GGA-PBEsol gives cubic MgZn₃S₄ in P4̄3m, #215 (on the lattice of Zn3CdS4) a mean electronic relative permittivity of 5.564, a long-wavelength refractive index (mean over directions) of 2.359 and a birefringence (extraordinary less ordinary index) of 0.000.
GGA-PBEsol gives tetragonal LiLa₂AuO₂Te₂ in P4̄m2, #115 (-0.75% biaxial strain in the (001) plane) (remark: doubtful) a mean electronic relative permittivity of 8.809 and a long-wavelength refractive index (mean over directions) of 2.968.
r2SCAN+D3(BJ) predicts that monoclinic SrPdO₃ in C2/m, #12 has a mean electronic relative permittivity of 5.473 and a long-wavelength refractive index (mean over directions) of 2.339.
GGA-PBEsol predicts that rhombohedral Y₂Sc₂InN₅ in R3m, #160 (remark: doubtful) has a mean electronic relative permittivity of 10.62, a mean lattice thermal conductivity at 300 K of 8.108 W/(m K), a lattice thermal conductivity across the c axis at 300 K of 9.279 W/(m K), a lattice thermal conductivity along the c axis at 300 K of 5.765 W/(m K), a mean lattice thermal conductivity at 300 K with a single isotope of each element of 8.112 W/(m K) and a long-wavelength refractive index (mean over directions) of 3.259.
r²SCAN predicts that Rb6OTe2 in P-3m1 has a mean electronic relative permittivity of 3.707 and a long-wavelength refractive index (mean over directions) of 1.925.
GGA-PBEsol gives Sc2InGa2N5 in C2/m a mean electronic relative permittivity of 9.195 and a long-wavelength refractive index (mean over directions) of 3.032.
r²SCAN gives monoclinic InAlSe₂ in Cc, #9 a mean electronic relative permittivity of 7.880 and a long-wavelength refractive index (mean over directions) of 2.807.
GGA-PBEsol gives orthorhombic Mg₂Zn₃S₅ in Imm2, #44 a mean electronic relative permittivity of 5.229 and a long-wavelength refractive index (mean over directions) of 2.287.
r²SCAN predicts that monoclinic Fr₂Tl₂I₃Br in Pm, #6 has a mean electronic relative permittivity of 3.525 and a long-wavelength refractive index (mean over directions) of 1.878.
r²SCAN gives tetragonal BaSr₃Cl₄Br₄ in I4mm, #107 a mean electronic relative permittivity of 2.945, a long-wavelength refractive index (mean over directions) of 1.716 and a birefringence (extraordinary less ordinary index) of -0.008.
GGA-PBEsol predicts that monoclinic GePtS₃Se in C2/m, #12 (remark: doubtful) has a mean electronic relative permittivity of 11.28, a mean lattice thermal conductivity at 300 K of 13.05 W/(m K), a mean lattice thermal conductivity at 300 K with a single isotope of each element of 13.37 W/(m K) and a long-wavelength refractive index (mean over directions) of 3.358.
GGA-PBEsol gives monoclinic Y₂Se₃ in C2/m, #12 a mean electronic relative permittivity of 7.605 and a long-wavelength refractive index (mean over directions) of 2.758.
r²SCAN gives rhombohedral Mg₂LaTaSe₆ in R3̄, #148 (remark: doubtful) a mean electronic relative permittivity of 10.30 and a long-wavelength refractive index (mean over directions) of 3.210.
GGA-PBEsol gives orthorhombic SrYAuSe₃ in Cmcm, #63 (remark: doubtful) a mean electronic relative permittivity of 8.835 and a long-wavelength refractive index (mean over directions) of 2.973.
GGA-PBEsol predicts that orthorhombic Rb₂K₂Sr₃CaP₄ in Fmm2, #42 (remark: doubtful) has a mean electronic relative permittivity of 5.778 and a long-wavelength refractive index (mean over directions) of 2.404.
r²SCAN gives tetragonal Fr₃LuF₆ in I4/m, #87 a mean electronic relative permittivity of 2.303, a long-wavelength refractive index (mean over directions) of 1.518 and a birefringence (extraordinary less ordinary index) of 0.011.
GGA-PBEsol gives trigonal PbBeZn₂S₄ in P3m1, #156 (remark: doubtful) a mean electronic relative permittivity of 7.378 and a long-wavelength refractive index (mean over directions) of 2.716.
PBEsol+D3(BJ) gives cubic Rb₂LiTlCl₆ in Fm3̄m, #225 a mean electronic relative permittivity of 3.363, a long-wavelength refractive index (mean over directions) of 1.834 and a birefringence (extraordinary less ordinary index) of 0.000.
r2SCAN+D3(BJ)-ATM gives orthorhombic GaAl₂N₃ in Imm2, #44 a mean electronic relative permittivity of 4.593 and a long-wavelength refractive index (mean over directions) of 2.143. In experiments on GaAl2N3 (alloy, P63mc), the refractive index is 2.176 (film, in the basal plane, prism coupling at 632.8 nm).
GGA-PBEsol gives rhombohedral Rb₄BeP₂ in R3̄m, #166 (remark: doubtful) a mean electronic relative permittivity of 4.548 and a long-wavelength refractive index (mean over directions) of 2.133.
r²SCAN gives monoclinic K₄SiCN₄ in C2/m, #12 a mean electronic relative permittivity of 2.872 and a long-wavelength refractive index (mean over directions) of 1.695.
LDA predicts that trigonal MgZn₅S₄Se₂ in P3m1, #156 has a mean electronic relative permittivity of 6.164, a long-wavelength refractive index (mean over directions) of 2.483 and a birefringence (extraordinary less ordinary index) of -0.010.
GGA-PBEsol predicts that AgInGeO4 in I-4 (remark: doubtful) has a mean electronic relative permittivity of 4.417 and a long-wavelength refractive index (mean over directions) of 2.102.
GGA-PBEsol predicts that rhombohedral Au₃NbSe₃Te in R3m, #160 (remark: doubtful) has a mean electronic relative permittivity of 9.568 and a long-wavelength refractive index (mean over directions) of 3.093.